Q: What does hybrid DFT (HSE06) give for a Rh substitutional on C in 4H-SiC (on the 2a site, fractional coordinates 0, 0, 0.19)?
A: The transition level above valence band (+1/0) is 2.50 eV, the transition level below conduction band (+1/0) is 0.65 eV, the transition level above valence band (0/-1) is 2.61 eV and the transition level below conduction band (0/-1) is 0.53 eV.

Q: What does DFT (r2SCAN) give for F9 Li1 Te2 (space group P-1)?
A: The mean Bader basin volume (Li) is 3.1 Å³, the mean Bader basin volume (Te) is 15.9 Å³ and the mean Bader basin volume (F) is 14.5 Å³.

Task: estimate the DFT-PBEsol result for TiTe (space group Pnma).
Answer: volume 20.6 Å³ per atom
In experiments on TiTe (P63/mmc), the volume is 20.34 Å³/atom (diffraction).

Q: What does DD-RSH-CAM give for a H interstitial in Bi3 O7 Ta1 (space group P-1) (remark: further charges may be stable)?
A: The transition level above valence band (+1/-1) is 3.27 eV and the transition level below conduction band (+1/-1) is 1.04 eV.

Q: What does r²SCAN+rVV10 give for Cu1 K1 Se3 Th1 (space group Cmcm)?
A: The band centre from the valence band top (filled shells, Th 5f) is -1.34 eV, the electrons per atom (filled shells, Se 4p) is 4.7 and the band centre from the valence band top (filled shells, Se 4p) is -2.28 eV.

Q: What does DFT (r2SCAN) give for Ba3 Cu1 Nb2 O9 (space group C2/m)?
A: The electron density of states mass is 4.7 m_e, the effective density of conduction states at 300 K is 2.6e+20 per cm³, the distance to the next conduction band of its spin is 1.45 eV, the hole mass is 1.5 m_e, the hole density of states mass is 4.5 m_e and the effective density of valence states at 300 K is 2.4e+20 per cm³.

Task: estimate the r²SCAN shifted to the HSE06 gap result for Ce1 Li2 O4 Rb2 (space group C2/m).
Answer: refractive index at long wavelengths 1.82, electronic permittivity 3.32, refractive index at 589 nm 1.86, birefringence at long wavelengths 0.095, birefringence at 589 nm 0.108 and Abbe number 30

Task: estimate the r²SCAN+rVV10 with HSE06 band edges result for a Cu interstitial in Br2 Zn1 (space group I41/acd) (under the most favorable growth conditions for the defect).
Answer: formation energy with Fermi level in mid gap 1.16 eV

Q: What does DFT (r2SCAN) give for C1 Co6 W6 (space group Fd-3m)?
A: The nearest neighbours (W–C) is 2.15 Å and the nearest neighbours (Co–Co) is 2.34 Å.

Q: What does DFT (r2SCAN) give for La3 Pd2 Pt7 (space group R-3m)?
A: The interband ε2 (0.5 eV) is 75, the interband ε2 (0.75 eV) is 41, the interband ε2 (1 eV) is 32, the interband ε2 (1.25 eV) is 28, the interband ε2 (1.5 eV) is 34 and the interband ε2 (2 eV) is 24.

Q: What does r²SCAN+rVV10 give for La4 N2 Te3 (space group Pnma)?
A: The vibrational free energy (50 K) is 31 meV/atom, the vibrational free energy (100 K) is 26 meV/atom, the vibrational free energy (200 K) is 2 meV/atom, the vibrational free energy (298 K) is -31 meV/atom, the vibrational free energy (600 K) is -177 meV/atom and the vibrational free energy (1000 K) is -428 meV/atom.

Q: What does DFT (r2SCAN) give for Co1 Pt4 (space group C2/m)?
A: The density of states within about 0.4 eV of the Fermi level is 0.969 states/eV per atom, the spin polarisation near the Fermi level is -28.94 % and the largest spin moment on one atom is 2.248 μB.